{"formula": "orthorhombic ordered Ga0.5Al0.5PS4", "sg": "#16", "xc": "r²SCAN+rVV10", "calculated least direct gap [eV]": 2.98}
{"formula": "Ba2B2O5", "sg": "P21/c", "xc": "DFT-HSE06", "calculated least direct gap [eV]": 5.79, "calculated band gap with spin-orbit coupling [eV]": 5.70}
{"formula": "Cs2CaCdAs2", "sg": "P-4m2", "xc": "DFT-HSE06", "calculated least direct gap [eV]": 1.55, "calculated band gap with spin-orbit coupling [eV]": 1.36}
{"formula": "tetragonal YBiO4", "sg": "#88", "xc": "DFT-HSE06", "calculated least direct gap [eV]": 2.54, "calculated band gap with spin-orbit coupling [eV]": 2.52, "calculated least direct gap with spin-orbit coupling [eV]": 2.56}
{"formula": "GeAs2O7", "sg": "P-1", "xc": "GW (G₀W₀@r²SCAN)", "calculated least direct gap [eV]": 5.95, "quasiparticle weight at valence top": 0.78, "quasiparticle weight at conduction bottom": 0.83, "calculated band gap with spin-orbit coupling [eV]": 5.87, "calculated least direct gap with spin-orbit coupling [eV]": 5.95}
{"formula": "double perovskite Ba2ZnOsO6", "xc": "DFT-HSE06", "calculated least direct gap [eV]": 1.16}
{"formula": "rhombohedral SrCo(PO4)2", "sg": "#148", "xc": "DFT-HSE06", "calculated least direct gap [eV]": 2.52}
{"formula": "C18H28N2O9", "sg": "C2", "xc": "r²SCAN+rVV10", "calculated least direct gap [eV]": 4.56}
{"formula": "monoclinic K3Mg2Mn4Zn6P9", "sg": "#8", "xc": "DFT-HSE06", "calculated least direct gap [eV]": 1.42}
{"formula": "AgIn5Te8", "sg": "P-42m", "xc": "DFT-HSE06", "calculated least direct gap [eV]": 1.10, "experiment": "AgIn5Te8 (alloy, I-42m): band gap 0.99 eV (UV-vis absorption)"}
{"formula": "monoclinic Ag2CuPdF6", "sg": "#14", "xc": "r²SCAN+U", "calculated least direct gap [eV]": 1.72}
{"formula": "monoclinic Na3Ca2TaSe6", "sg": "#12", "xc": "r²SCAN+rVV10", "calculated least direct gap [eV]": 1.44, "calculated band gap with spin-orbit coupling [eV]": 1.09}
{"formula": "triclinic CuTi2SbO6", "sg": "#2", "xc": "r²SCAN+rVV10", "calculated least direct gap [eV]": 1.22}
{"formula": "orthorhombic LaAs3O9", "sg": "#20", "xc": "DFT-r2SCAN", "calculated least direct gap [eV]": 3.99}
{"formula": "Gd2TeS2", "sg": "P-3m1", "xc": "DFT-HSE06", "calculated least direct gap [eV]": 2.57, "calculated band gap with spin-orbit coupling [eV]": 2.33}
{"formula": "monoclinic Na3La2SmS6", "sg": "#12", "xc": "DFT-HSE06", "remark": "4f levels left out", "calculated least direct gap [eV]": 3.47}
{"formula": "corundum-type Mg4Nb2O9", "xc": "r²SCANh", "calculated least direct gap [eV]": 5.08}
{"formula": "triclinic C5H5O3N", "sg": "#2", "xc": "DFT-HSE06", "calculated least direct gap [eV]": 4.70, "calculated band gap with spin-orbit coupling [eV]": 4.56}
{"formula": "braunite (Mn7SiO12)", "xc": "HSE06+D3", "remark": "D3 may have made this false", "calculated least direct gap [eV]": 1.88}
{"formula": "PbCeV2O8", "sg": "I-4m2", "xc": "DFT-HSE06", "calculated least direct gap [eV]": 1.75, "calculated band gap with spin-orbit coupling [eV]": 1.52, "calculated least direct gap with spin-orbit coupling [eV]": 1.56}
{"formula": "Sr2PbO4", "sg": "Pbam", "xc": "DFT-r2SCAN", "calculated least direct gap [eV]": 2.06, "calculated band gap with spin-orbit coupling [eV]": 1.88, "experiment": "band gap 1.75 eV (orthorhombic Pbam, powder, 300 K, UV-Vis diffuse reflectance)"}
{"formula": "orthorhombic YbRhO3", "sg": "#63", "xc": "DFT-HSE06", "calculated least direct gap [eV]": 2.97}
{"formula": "monoclinic Sr2C3", "sg": "#12", "xc": "DFT-HSE06", "calculated least direct gap [eV]": 1.71}
{"formula": "trigonal Rb3Cd2ZnF9", "sg": "#164", "xc": "DFT-HSE06", "calculated least direct gap [eV]": 5.91, "calculated band gap with spin-orbit coupling [eV]": 5.51}
{"formula": "orthorhombic CaPbMn2F8", "sg": "#65", "xc": "DFT-HSE06", "calculated least direct gap [eV]": 5.34, "calculated band gap with spin-orbit coupling [eV]": 4.85}
{"formula": "orthorhombic K2ZrS3", "sg": "#63", "xc": "r²SCAN+rVV10", "calculated least direct gap [eV]": 1.91}
{"formula": "MnFeF5·2H2O", "sg": "Imma", "xc": "DFT-HSE06", "calculated least direct gap [eV]": 2.58}
{"formula": "AuF", "sg": "P21/m", "xc": "DFT-HSE06", "calculated least direct gap [eV]": 0.46, "calculated band gap with spin-orbit coupling [eV]": 0.22, "calculated least direct gap with spin-orbit coupling [eV]": 0.52}
{"formula": "tetragonal EuHI", "sg": "#129", "xc": "DFT-HSE06", "calculated least direct gap [eV]": 2.58, "calculated band gap with spin-orbit coupling [eV]": 2.36}
{"formula": "monoclinic PuP2ClO8", "sg": "#12", "xc": "DFT-HSE06", "calculated least direct gap [eV]": 0.94}
{"formula": "chalcopyrite copper aluminum sulfide", "xc": "DFT-HSE06", "calculated least direct gap [eV]": 3.14, "experiment": "band gap 3.5 eV (chalcopyrite, direct)"}
{"formula": "tetragonal AuAlTe2", "sg": "#84", "xc": "DFT-HSE06", "calculated least direct gap [eV]": 2.89, "calculated band gap with spin-orbit coupling [eV]": 2.37, "calculated least direct gap with spin-orbit coupling [eV]": 2.72}